Computed values

L12 Pd3Sn [Pm-3m], -0.75% biaxial strain in the (111) plane by HSE -> volume 15.9 Å³/atom; vs measured: unstrained Pd3Sn (Pm-3m): volume 15.71 Å³/atom (diffraction)